Calculated properties

Formula & Symmetry & Method & Result & observed \\
\hline
Co5 Mn2 V1 & I4/mmm & r²SCAN & modulus of the manganese nuclear quadrupole coupling e²Qq/h 5.14 MHz; highest pure quadrupole resonance frequency of manganese 1.54 MHz & - \\
Bi1 Nb1 Ni1 O6 Pb1 & R3 & r2SCAN+U & mass per unit volume 8.51 g cm⁻³ & - \\
B6 La1 & Pm-3m & HSEsol & average volume per atom 10 Å³ per atom & volume 10.26 Å³/atom (diffraction) \\
Ag1 Ga1 S3 Zn1 & Cm & r²SCAN & slope of E$_{g}$ versus pressure 52.2 meV/GPa; calculated V(dE_g/dV) -3.71 eV; calculated change in the smallest direct energy gap per unit volumetric strain -3.71 eV; B 71.2 GPa & - \\